Computed values

DFT (r2SCAN) gives CoRuNi4Zn2C2 (I4/mmm) an elastic constant C33 of 485.2 GPa, an elastic constant C44 of 86.94 GPa, a Poisson's ratio (Hill average) of 0.313, a longitudinal speed of sound in a polycrystal of 6.476 km/s, a transverse speed of sound in a polycrystal of 3.377 km/s and an elastic Debye temperature of 509.9 K.

DFT (r2SCAN) gives BaSr2O3 (P-3m1) a rms displacement along one axis (O, 0 K) of 6.5 pm, a rms displacement along one axis (O, 300 K) of 9.8 pm, a rms displacement along one axis (Sr, 0 K) of 4.0 pm, a rms displacement along one axis (Sr, 300 K) of 8.3 pm, a rms displacement along one axis (Ba, 0 K) of 3.8 pm and a rms displacement along one axis (Ba, 300 K) of 9.0 pm.

r2SCAN+rVV10 gives I41/a BaWO4(112) on Fd-3m Si(100), fit 3 a work of separation of 1.03 J/m², a shortest distance across of 1.74 Å and an interface dipole of -1.91 eV.

DFT (r2SCAN) predicts that a Ca_Ga-C_N pair in wurtzite gallium mononitride has a binding energy (positive if they attract) (C_N(0) + Ca_Ga(-1) → C_N–Ca_Ga(-1)) of 0.49 eV and a binding energy (positive if they attract) (C_N(-1) + Ca_Ga(-1) → C_N–Ca_Ga(-2)) of -1.32 eV.

hybrid DFT (HSE06) gives K2PtAs2Se6 (P-3) a calculated least direct gap of 1.72 eV, a calculated band gap with spin-orbit coupling of 1.32 eV and a calculated least direct gap with spin-orbit coupling of 1.74 eV.

DFT (r2SCAN) gives ZnGa7 (Fm-3m) a unscreened plasma energy of free electrons of 11.24 eV, a lowest plasmon of 13.74 eV, a plasmonic quality −ε1/ε2 at 633 nm of 3.6, a sunlight absorbed by an opaque piece of 7 %, a daylight through a 10 nm film of 8 % and a mean interband ε2 from 800 to 2500 nm of 90.

r2SCAN+rVV10 with HSE06 band edges predicts that P63/mmc Cr2AlC(0001) on Pbcn CaNb2O6(100) (remark: this method failed a lab check: a barrier's change between two metals on one substrate) has an electron barrier of 4.11 eV and a hole barrier of 1.18 eV.

r2SCAN+D4 gives ScBr2 (P-3m1) a bulk modulus of 21 GPa.

r2SCAN+rVV10 gives RbPuTe2 (P63/mmc) an electron mass (in the ab plane) of 6.7 m_e.

DFT (r2SCAN) gives a (100)-oriented pyrite ferrous disulfide surface (Pa-3) (top layer S, then Fe) a surface energy of 1.2 J/m2.

r2SCAN+rVV10 gives C10H16N2O8Pd (P1) a mean Bader basin volume (N) of 11.4 Å³, a mean Bader basin volume (H) of 4.5 Å³, a mean Bader basin volume (Pd) of 17.8 Å³, a mean Bader basin volume (C) of 6.5 Å³ and a mean Bader basin volume (O) of 15.6 Å³.

r2SCAN shifted to the HSE06 gap predicts that Li2ScPuS4 (P2/m) has a calculated onset above band gap of 0.25 eV, an onset of direct absorption at 10 per μm of 2.14 eV, a direct absorption at 589 nm of 9.5 per μm and an efficiency of an ideal solar cell 0.5 μm thick by direct absorption of 25.1 %.

DFT (r2SCAN) predicts that BaCa2Y6O12 (P-6) has a rms displacement at 298 K (O, c) of 0.077 Å and a rms displacement at 298 K (O, perpendicular to c) of 0.089 Å.

HSE06 + spin-orbit coupling predicts that p-type transport in RbCdBr3 (rubidium cadmium tribromide) (Pnma) has a Seebeck coefficient at 600 K (doping 1e+18 per cm³) of 767 μV/K, a Seebeck coefficient at 600 K (doping 1e+19 per cm³) of 568 μV/K, a Seebeck coefficient at 600 K (doping 1e+20 per cm³) of 371 μV/K and a Seebeck coefficient at 600 K (doping 1e+21 per cm³) of 179 μV/K.

r2SCAN+rVV10 gives a film of LaCuO3(01-12) on MoN(10-10) a work of separation of 4.58 J/m², a shortest distance across of 1.84 Å and a contact potential of 2.13 eV.

DFT (r2SCAN) predicts that a (0001)-oriented Zr6O surface (P-31m) (top layer O, then 3 Zr and, on the other side, top layer 3 Zr, then 3 Zr) has a mean surface energy of 1.67 J/m² and a mean tensile surface stress averaged over directions of 0.9 N/m.

DFT (r2SCAN) gives PbNpZrO6 (P-31c) a sizes of spin moments (with spin-orbit coupling, Np) of 0.93 μB and a net spin moment (with spin-orbit coupling) of 0.94 μB per formula unit.

PBEsol + spin-orbit coupling gives ScRe2 (P63/mmc) a superconducting gap of 0.24 meV, a gap spread of 61 %, a London penetration depth of 65 nm, a coherence length of 210 nm, a Sommerfeld coefficient with phonon enhancement of 7.5 mJ/(K² mol of formula units) and a states of both spins at Fermi level of 0.70 per eV per atom.

r2SCAN+rVV10 gives a self-trapped electron in Rb2CdCl4 (I4/mmm) a trapping energy of 0.16 eV, a level below conduction band of 1.22 eV and a distortion energy of 1.06 eV.

hybrid DFT (HSE06) predicts that half-Heusler ScAuSn (F-43m) has a lattice constant a of 6.461 Å, a density of 8.882 g/cm³, a mean distance to the nearest neighbour of 2.798 Å, a shortest distance from Sn to its first shell of neighbours of 2.798 Å and a longest distance from Sn to its first shell of neighbours of 2.798 Å. Experiment gives it a = 6.422 Å (MgAgAs type, X-ray powder diffraction).

r2SCAN+U predicts that Ni3Mn2Ti(PO4)6 (P1) has an electrons per atom (filled shells, P 3p) of 1.0, a band centre from the valence band top (filled shells, P 3p) of -5.47 eV, an electrons per atom (filled shells, O 2p) of 5.0 and a band centre from the valence band top (filled shells, O 2p) of -3.36 eV.

DFT-PBEsol predicts that MnNi4 (I4/m) has a lattice constant a of 5.532 Å, a lattice constant c of 3.518 Å, a density of 8.935 g/cm³, a mean distance to the nearest neighbour of 2.444 Å and a mean distance from Ni to its 12 nearest neighbours of 2.477 Å.

DFT-PBEsol gives RuB2-type osmium diboride (-2% biaxial strain in the (001) plane) a volume of 9 Å³/atom. Experiment gives unstrained OsB2 (Pmmn) a volume of 9.18 Å³/atom (diffraction).

DFT-PBEsol gives Zn3TeN4 (I-42m) a hole mass (harmonic mean over directions) of 0.144 m_e, a shear modulus (Hill average) of 67.83 GPa, a Young's modulus (Hill average) of 176.6 GPa, an elastic constant C11 of 198.7 GPa and an elastic constant C12 of 123.0 GPa.

DFT (r2SCAN) gives Hf4NiGe (I422) a states at the Fermi level per eV per atom of its element (Hf 5d) of 1.38, a states at the Fermi level per eV per atom of its element (Ni 3d) of 0.71, a states at the Fermi level per eV per atom of its element (Ge 4s) of 0.010 and a states at the Fermi level per eV per atom of its element (Ge 4p) of 0.28.

rev-vdW-DF2 gives BNH5F (Cmc21) a median energy of the optical transitions of 12.46 eV.

TPSS predicts that Ag5GaAs (P4/mmm) has a volume of 18 Å³/atom.

DFT-PBEsol predicts that a (101)-oriented AuCuIn4 surface (P4/mmm) (3.7 Å film) has a density of states within about 0.2 eV of the Fermi level of 0.471 states/eV per atom.

DFT (r2SCAN) gives Mn2GaGe (I4mm) a reflectance (450 nm) of 53 %, a reflectance (550 nm) of 55 %, a reflectance (633 nm) of 54 % and a reflectance (650 nm) of 54 %.

DFT (r2SCAN) predicts that NbIr6Al5 (Immm) has a field gradient Vzz (Nb) of 1.68 ×10²¹ V/m², a field gradient's asymmetry (Nb) of 0.68, a quadrupole coupling size (Nb) of 13.0 MHz and a highest NQR line (Nb) of 2.08 MHz.

DFT (r2SCAN) gives Y3Cd2Ag (P4/mmm) a resistivity times mean free path, ρλ (along c) of 16.91 10⁻¹⁶ Ω m².

DFT (LDA) predicts that FeCo2PdNi4 (P-4m2) has a net moment of 1.1 μB/atom.